Calculated properties

| crystal | symmetry | case | theory | compression modulus [GPa] | experimental value |
|---|---|---|---|---|---|
| AlInZnS4 | #82 | - | PET-OMAD-S (machine-learned potential) | 42 | - |
| ZrO4Se | #62 | - | r2SCAN+D4 | 68 | - |
| ZnCu2Sc3 | #123 | - | r²SCAN | 91 | - |
| IrScCaO6 | #163 | - | r²SCAN | 102 | - |
| alpha-aluminum oxide | - | - | vdW-DF2 | 219 | bulk modulus = 253.5 GPa (295 K, Voigt-Reuss-Hill average of measured elastic constants) |
| Ir2Ba3O9 | #167 | - | r²SCAN | 79 | - |
| La2CuSi2 | C2/m | - | r²SCAN | 58 | - |
| zirconium | #72 | - | r²SCAN | 90 | Zr (P63/mmc): bulk modulus = 94.9 GPa (298 K) |
| cryolite-type sodium yttrium chloride | - | - | r²SCAN | 22 | - |
| GaTbF4 | #8 | - | r²SCAN | 45 | - |
| PtV3Ta2 | #194 | - | r²SCAN | 234 | - |
| Er5As4Se | Immm | - | r²SCAN | 87 | - |
| PtPdMo | #67 | superlattice period 2 + 2 | SevenNet-l3i5 (machine-learned potential) | 193 | - |
| NbTiN2 | #166 | - | r²SCAN | 311 | - |
| Nb4Na3O12 | #1 | - | r²SCAN | 107 | - |
| Cu2CaO2 | #141 | - | r²SCAN | 92 | - |
| BiK3Te3 | #198 | - | r²SCAN | 12 | - |
| Nb2AuCuAg4Te8 | #119 | - | PET-OMat-S (machine-learned potential) | 21 | - |
| Al9LaCa2 | #166 | - | GGA-PBEsol | 67 | - |
| kesterite CZTS | - | - | r²SCAN | 77 | bulk modulus = 74 GPa (ordered kesterite, 300 K, high-pressure powder XRD) |
| Cd5STe2Se2 | P1 | - | Stillinger-Weber (force field) | 50 | - |
| zinc metaborate | #15 | - | r²SCAN | 136 | - |
| Mg4BaGe2 | #136 | - | r²SCAN | 46 | - |
| Ni2Nb9S6 | P-62m | - | r²SCAN | 126 | - |